Calculated properties

B₂AsN (space group P4̄m2)
functional: PBE
bulk modulus B: 193 GPa

BaMg₂V₂O₈ (space group R3̄)
functional: r2SCAN+rVV10
bulk modulus B: 81 GPa

CuIr (space group P3̄m1)
functional: SevenNet-0 (machine-learned potential)
bulk modulus B: 223 GPa

Al₃VO₆ (space group R3̄)
functional: r2SCAN+U
bulk modulus B: 248 GPa

ordered InSb₀.₅P₀.₅ (space group P4̄m2)
functional: PET-OMAD-S (machine-learned potential)
bulk modulus B: 51 GPa

WRu2In (space group Fm-3m), on the lattice of WRu2Al
functional: PET-MAD-S 1.6 (machine-learned potential)
bulk modulus B: 347 GPa

B11 TiAg (space group P4/nmm)
functional: PET-OMAD-S (machine-learned potential)
bulk modulus B: 111 GPa

sphalerite-type cadmium telluride
functional: PBEsol
bulk modulus B: 41 GPa
experiment: bulk modulus = 42 GPa (zincblende, powder, high-pressure XRD)

PbF₂ (lead(II) fluoride) (space group Fm3̄m)
functional: PBEsol
bulk modulus B: 77 GPa
experiment: bulk modulus = 64 GPa (neutron diffraction under pressure)

LaCoRuSi₂ (space group I4̄m2)
functional: r²SCAN
bulk modulus B: 124 GPa

Sc₃BSn (space group Pm3̄m), cell parameters taken from Sc₃BPb
functional: PET-OMAD-S (machine-learned potential)
bulk modulus B: 79 GPa

MgO (space group Fm-3m)
functional: LDA
bulk modulus B: 172 GPa
experiment: bulk modulus = 167 GPa (rock-salt, extrapolated to the athermal limit)

half-Heusler MgAgAs
functional: PBEsol
bulk modulus B: 75 GPa

rhombohedral bismuth, at 1 GPa
functional: PET-OMAD-S (machine-learned potential)
bulk modulus B: 39 GPa
experiment: Bi (I, R-3m) at ambient pressure: bulk modulus = 31.5 GPa

PtSi₂As₂ (space group Cc)
functional: r2SCAN+rVV10
bulk modulus B: 123 GPa

B1 rubidium chloride
functional: PBEsol
bulk modulus B: 17 GPa
experiment: bulk modulus = 15.58 GPa (NaCl structure, ultrasonic)